At the r²SCAN level, samarium(III) oxide (Sm₂O₃) (C2/m) shows an average on-site harmonic force constant for samarium of 236 N/m and an average on-site harmonic force constant for oxygen of 151 N/m.
According to r²SCAN + SOC, SrYAgTe₂S (Cmcm) (remark: The undoped crystal's own electrons and holes change the coefficient by 10 μV/K or more up to 10¹⁸ per cm³ at 900 K, and the second set's often at heavier doping and lower temperature too. Those values hang on the gap, and on giving electrons and holes the same relaxation time. r2SCAN usually makes a gap too narrow. HSE06 gives these bands a gap of 1.39 eV) has a σ_aa/τ at zero doping and T = 600 K of 0.00019 ×10¹⁸ per Ω m s, a σ_aa/τ at zero doping and T = 900 K of 0.012 ×10¹⁸ per Ω m s, a relaxation-time-normalized electrical conductivity of the undoped crystal parallel to the b axis at 600 K of 0.00012 ×10¹⁸ per Ω m s, a relaxation-time-normalized electrical conductivity of the undoped crystal parallel to the b axis at 900 K of 0.0070 ×10¹⁸ per Ω m s, an intrinsic σ/τ along c at 600 K of 4.4e-05 ×10¹⁸ per Ω m s and an intrinsic σ/τ along c at 900 K of 0.0024 ×10¹⁸ per Ω m s.
At the r²SCAN with independent particles and HSE06's gap, where absorption reaches 1 per μm level, monoclinic NiP2 (C2/c) (on the r2SCAN structure) (remark: by direct transitions alone, 0.41 eV above the indirect gap) shows a computed optical band gap of 1.50 eV. When it is measured, the band gap is 0.5 eV (monoclinic, polycrystal, thermal gap extrapolated to 0 K, resistivity vs temperature).
At the r²SCAN+rVV10 level, GdCBr (C2/m) shows an orbital-resolved DOS at E_F for Gd 5d (eV⁻¹ per Gd atom) of 0.47, an orbital-resolved DOS at E_F for Gd 4f (eV⁻¹ per Gd atom) of 0.067, an orbital-resolved DOS at E_F for C 2p (eV⁻¹ per C atom) of 0.24 and an orbital-resolved DOS at E_F for Br 4p (eV⁻¹ per Br atom) of 0.040.
According to r²SCAN+U, LuMnO3 (Pnma) has a Lu a-axis RMS displacement at 298 K of 0.062 Å, a Lu rms displacement from equilibrium along b, ⟨u_b²⟩^(1/2), at 298 K of 0.073 Å, a r.m.s. amplitude of thermal vibration of Lu along the c-axis at T = 298 K of 0.068 Å, a Mn a-axis RMS displacement at 298 K of 0.068 Å, a Mn rms displacement from equilibrium along b, ⟨u_b²⟩^(1/2), at 298 K of 0.060 Å and a r.m.s. amplitude of thermal vibration of Mn along the c-axis at T = 298 K of 0.060 Å.
At the r²SCAN shifted to the HSE06 gap level, LiBaSmS3 (Pnma) (remark: 4f levels left out) shows a computed E_onset − E_g of 0.46 eV, an energy at which direct absorption first reaches 10 per micrometre of 4.10 eV, a 589 nm absorption coefficient due to k-conserving transitions of 0.00 per μm and a limiting efficiency of a 0.5-micrometre-thick solar cell based on the direct absorption spectrum of 3.1 %.
At the r²SCAN level, Ca₂Pd₆Te (C2/m) shows a formation energy from the elements of -0.60 eV/atom.
At the r²SCAN level, Ba₂Ir₃AuSn₄ (P4̄m2) shows an ε″ (interband, 3 eV) of 7.1 and an ε″ (interband, 5 eV) of 6.3.
At the r²SCAN level, LaNiBi (P6₃/mmc) shows a bulk modulus B_0 of 78 GPa.
According to r²SCAN, ErNiAl (P6̄2m) has a bulk modulus B_0 of 105 GPa.
At the r²SCAN level, RbBS₃ (P2₁/c) shows a volume per atom of 23.9 Å³/atom. In experiments on it, the volume is 23.33 Å³/atom (diffraction).
At the HSE06 level, FePuF₆ (P1̄) shows a computed bandgap energy of 0.00 eV.
At the r²SCAN+rVV10 level, amorphous Ge₃₀S₅₀Te₂₀ (remark: a learned potential made the glass) shows a ρ of 3.56 g/cm^3.
According to r²SCAN, against HSE06's band edges, Cu in an interstitial position in PtGe₂O₆ (Pbcn) has a donor ionization energy ΔE_D from the conduction band edge of 0.60 eV and a deepest defect transition level, from the nearer of the VBM and CBM of 1.53 eV.
According to PBE+D3, orthorhombic Fe₇C₃ (Pnma) has an effective isotropic shear modulus μ of 104 GPa, a polycrystalline elastic modulus E of 277 GPa, a Poisson's ratio (polycrystalline average) of 0.325, an elastic tensor component C11 of 386 GPa, an elastic tensor component C12 of 183 GPa and an elastic tensor component C13 of 190 GPa.
At the r²SCAN+U level, SrMn7O8 (P3m1) (remark: the magnetic order is undecided) shows a max. atomic moment of 4.07 μB, a net magnetization of 0.26 T and an E(lowest non-FM order) − E(FM) of -109 meV per magnetic atom.